According to DFT-r2SCAN, Pt2Ge3 (Pnma) has an average Bader volume of Pt of 20.4 Å³ and an average Bader volume of Ge of 15.7 Å³.
According to DFT-r2SCAN, La6ZnGa (I4/mmm) has an elastic stiffness C11 of 56.8 GPa, an elastic stiffness C12 of 26.2 GPa, an elastic stiffness C13 of 25.3 GPa, an elastic stiffness C33 of 45.6 GPa, an elastic stiffness C44 of 31.7 GPa and an elastic stiffness C66 of 20.7 GPa.
According to DFT-r2SCAN, TiFe2Co2Au (Imm2) (+2% biaxial strain in the (001) plane, other dimensions held) (remark: doubtful; without LO-TO splitting) has an ω_max(Γ) of 306 cm^-1.
According to r2SCAN+rVV10, Tl2TeS8 (P-1) has an electron effective mass at 17° from [011] of 0.58 m_0, an electron effective mass at 21° from [11−1] of 1.5 m_0 and an effective mass of electrons at an angle of 21° to the crystallographic a axis of 2.4 m_0.
At the DFT-r2SCAN level, Zr5InPb3 (P63/mcm) shows a L* value of 75, an a* of 2, a b* (CIELAB color) of 2 and a CIE 1976 a,b chroma of 3.
According to r2SCAN with HSE06 band edges, N on S's site in CuAlGeS4 (I-4) has a number of unpaired electrons per defect of charge 0 of 1 and a number of unpaired electrons per defect of charge -1 of 0.00.
At the DFT-PBEsol level, Na2Rh (Fm-3m) shows a calculated bandgap of 0.00 eV.
According to DFT-r2SCAN, NaSiBO4 (P63) has a G of 75 GPa and an E of 177 GPa.
At the DFT (LDA) level, Lu2Ge3O9 (P213) (compare: mixture) shows a volume in the local-density approximation of 14.66 Å3/atom and a LDA formation energy of -2.621 eV atom⁻¹.
According to DFT-r2SCAN, TiCr6Mn2 (C2/m) has a calculated bandgap of 0.00 eV.
According to r2SCAN+D4, La2Ga2Se (R-3m) has a calculated bandgap of 0.00 eV.
According to DFT-r2SCAN, RbHgPd2F8 (P-1) has an electric field gradient Vzz at Rb of 3.40 ×10²¹ V/m², an asymmetry parameter of the electric field gradient at Rb of 0.67, an abs(CQ) for Rb of 11.0 MHz and a highest NQR transition frequency for Rb of 5.89 MHz.
At the DFT-r2SCAN level, Fe5Ni2Ir (I4/mmm) shows a bulk elastic modulus of 198 GPa.
At the DFT-r2SCAN level, Pb3ZrTi2O9 (Cm) shows a bulk elastic modulus of 87 GPa.
At the r2SCAN+rVV10 level, La4RhAsTe2 (P2/m) shows a DOS at the Fermi level of 0.71 per eV per atom.
According to DFT-r2SCAN, SrMg3Ir (P4/nmm) has an electric field gradient Vzz at Sr of 0.37 ×10²¹ V/m², an asymmetry parameter of the electric field gradient at Sr of 0.00, an abs(CQ) for Sr of 2.73 MHz and a highest NQR transition frequency for Sr of 0.455 MHz.
According to DFT-r2SCAN, the (11-20) surface plane of Ir2PdNi (R-3m) (8.1 Å film) has a density of electronic states g(E) within roughly 0.2 eV on either side of the Fermi level of 1.386 states/eV per atom.
According to DFT-r2SCAN, Sr3Mg2In3 (Cmcm) has an absorption cross section per unit volume of a small sphere in water from 400 to 700 nm of 24 μm²/μm³ and an absorption cross section per unit volume of a small sphere in water from 700 to 1350 nm of 6.1 μm²/μm³.
At the DFT-r2SCAN level, interstitial N in Ni3Si2 (Cmcm) shows a ΔV_rel(N_i) of 12.6 Å³ and a difference in total cell magnetic moment (with minus without one interstitial N atom) of 0.59 Bohr magnetons.
At the DFT-r2SCAN level, LuRe2 (P63/mmc) (remark: metallic, and in good metals electrons carry most of the heat) shows a bulk/shear modulus ratio of 3.18, a longitudinal wave velocity of 4.37 km s⁻¹, a transverse speed of sound of 2.06 km s⁻¹, a mean sound velocity vm of 2.32 km s⁻¹, a Debye temperature of 264 K and a κL,min of 0.69 W/m-K.
At the DFT-r2SCAN level, LiVCoAl (F-43m) shows a distance to the convex hull of 84 meV/atom, a cohesive energy of the solid of 3.87 eV atom⁻¹ and a density of 5.09 g/cm³.
At the DFT-HSE06 level, TiRh2Al3 (P4/mmm) (+1.5% biaxial strain in the (001) plane) shows a frequency of the lowest Γ-point optical mode (negative values denote imaginary frequencies) of 113.6 cm^-1.
At the r2SCAN + spin-orbit coupling level, CB electrons in triclinic zinc molybdate (remark: The electrons are so heavy that they may hop rather than move in bands, which the calculation assumes) shows an absolute Seebeck coefficient S(T = 300 K) at doping level N = 1e+18 cm⁻³ of -672 μV/K, an absolute Seebeck coefficient S(T = 300 K) at doping level N = 1e+19 cm⁻³ of -474 μV/K, an absolute Seebeck coefficient S(T = 300 K) at doping level N = 1e+20 cm⁻³ of -278 μV/K and an absolute Seebeck coefficient S(T = 300 K) at doping level N = 1e+21 cm⁻³ of -93 μV/K.
According to DFT-r2SCAN, Li5AlSi2O8 (C2) has a hole mass along an axis tilted 19° from [10−1] of 3.9 m_0 and a hole effective mass along the b axis of 4.1 m_0.
At the HSE06 + spin-orbit coupling level, In2SnTe4 (I-4) shows a thermopower S (undoped, T = 600 K) of -79 μV/K and a thermopower S (undoped, T = 900 K) of -56 μV/K.
According to HISS, MgY2GaO (P4/mmm) has a calculated bandgap of 0.00 eV.
At the DFT-PBEsol level, W2V3 (Fmmm) (on the lattice of Ta2V3) shows a frequency of the lowest Γ-point optical mode (negative values denote imaginary frequencies) of 84.13 cm^-1.
At the HSE06+BSE level, LaScO3 (lanthanum scandate) (R-3) (remark: doubtful) shows a binding energy Eb of the lowest-energy direct exciton of 0.590 eV, a lowest optically allowed excitonic transition energy of 5.175 eV and an index of refraction n at a wavelength of 589 nm accounting for electron-hole attraction of 2.160. Experiment gives LaScO3 (Pnma) a refractive index of 2.11 (film, ellipsometry at 400 nm).
At the HSE06 + spin-orbit coupling level, CB electrons in ZnSnAs2 (zinc tin arsenide) (P-4m2) shows a peak relaxation-time-normalized power factor at 300 K of 3.4 ×10¹⁰ W/(m K² s), a peak relaxation-time-normalized power factor at 600 K of 11 ×10¹⁰ W/(m K² s) and a peak relaxation-time-normalized power factor at 900 K of 22 ×10¹⁰ W/(m K² s).
According to DFT-r2SCAN, Tb2MgGe2 (P4/mbm) (remark: 4f levels left out) has a calculated bandgap of 0.00 eV.
According to DFT-r2SCAN, BaSrCu2O4 (Amm2) has a mean-field estimate of the ordering temperature of 474 K, a θCW of -359 K and a magnon bandwidth W of 483 meV.
At the TM level, TaMnCoRh (I-4m2) shows a density of electronic states g(E) within roughly 0.4 eV on either side of the Fermi level of 0.952 states/eV per atom and a largest local spin magnetic moment μ_spin of 2.432 Bohr magnetons.